First-principles data

## tetragonal SrSnO3 (I4/mcm)
r2SCAN results
volume: 13 Å³/atom
experimental value: SrSnO3 (Pnma): volume = 13.07 Å³/atom (diffraction)

## OZr₃ (Cmmm)
r2SCAN results
volume: 18 Å³/atom
experimental value: OZr3 (R-3c): volume = 17.83 Å³/atom (diffraction)

## Al₃As₂Sb (I4̄m2)
PET-MAD-S 1.6 (machine-learned potential) results
volume: 25 Å³/atom

## Ge₃La₂Zn₆ (P6̄2m)
PBE results
volume: 20 Å³/atom
experimental value: volume = 19.41 Å³/atom (diffraction)

## molybdenum (Mo)
MACE-MPA-0 (machine-learned potential) results
volume: 16 Å³/atom
experimental value: volume = 15.58 Å³/atom (diffraction)

## rock-salt lutetium monosulfide (Fm3̄m)
PET-OMat-S (machine-learned potential) results
volume: 19 Å³/atom
experimental value: volume = 19.12 Å³/atom (diffraction)

## niningerite (magnesium monosulfide)
LAK results
volume: 18 Å³/atom
experimental value: volume = 17.61 Å³/atom (diffraction)

## ClIK (I4/mmm)
r2SCAN results
volume: 38 Å³/atom

## BrMo₃Te₆ (P6̄2m)
r2SCAN+rVV10 results
volume: 29 Å³/atom

## LiSr2RuO6 (I4/m)
PBE results
volume: 12 Å³/atom

## β-mercury(II) sulfide (F4̄3m)
LDA results
volume: 25 Å³/atom
experimental value: volume = 25.05 Å³/atom (diffraction)

## GaSe₈Zr₄ (F4̄3m)
PBE results
volume: 25 Å³/atom

## Cu₉Ga₁₃S₂₄ (P4̄)
HSE06+D3 results
volume: 19 Å³/atom

## LaPdSi₃ (I4mm)
r2SCAN+rVV10 results
volume: 18 Å³/atom

## As₅CuGa₂Si₂ (C2)
HSE06 results
volume: 22 Å³/atom

## GeTe (Ibam)
rev-vdW-DF2 results
volume: 36 Å³/atom
experimental value: GeTe (Fm-3m): volume = 27.16 Å³/atom (diffraction)

## CuF₆Na₄ (P1̄)
r2SCAN results
volume: 13 Å³/atom

## Co₂Cs₂O₅ (Cmce)
r2SCAN+rVV10 results
volume: 19 Å³/atom

## Cs2CoMn2S4 (C222)
r2SCAN results
volume: 26 Å³/atom

## half-Heusler hafnium nickel stannide (F4̄3m)
PET-OMAD-S (machine-learned potential) results
volume: 18 Å³/atom
experimental value: volume = 18.76 Å³/atom (diffraction)

## Mg2Rh4PdB2As (P4/mbm)
r2SCAN results
volume: 13 Å³/atom

## cubic dirubidium telluride
PBEsol results
volume: 50 Å³/atom

## Bi₂NiSe (R3̄m)
PBEsol results
volume: 24 Å³/atom

## AlGa₂N₃ (Cmc2₁)
HSE06 results
volume: 11 Å³/atom